r2SCAN+U predicts that LiNiMn2F7 (P-1, no. 2) has a volume of 11.9 Å³ per atom. vdW-DF2 gives InAlNSb (R3m, no. 160) a volume of 24.9 Å³ per atom. DFT-r2SCAN predicts that matlockite-type BaHCl has a volume of 23.4 Å³ per atom. As measured, it has a volume of 23.32 Å³/atom (diffraction). DFT-r2SCAN gives TiVSn (I4/mmm, no. 139) a volume of 17.7 Å³ per atom. DFT (LDA) predicts that rock salt SrS (at 6 GPa) has a volume of 23.9 Å³ per atom. Measurements on SrS (Fm-3m) at ambient pressure find a volume of 27.27 Å³/atom (diffraction). DFT-PBE predicts that CaRh2Al2 (P-3m1) has a volume of 19.9 Å³ per atom. PET-MAD-S 1.6 (machine-learned potential) gives tetragonal TlInSe2 (I4/mcm) a volume of 28.9 Å³ per atom. In the lab, it shows a volume of 27.77 Å³/atom (diffraction). r2SCAN+rVV10 predicts that RbCrI3 (C2/c, no. 15) has a volume of 37.8 Å³ per atom. In the lab, RbCrI3 (C2) shows a volume of 37.65 Å³/atom (diffraction).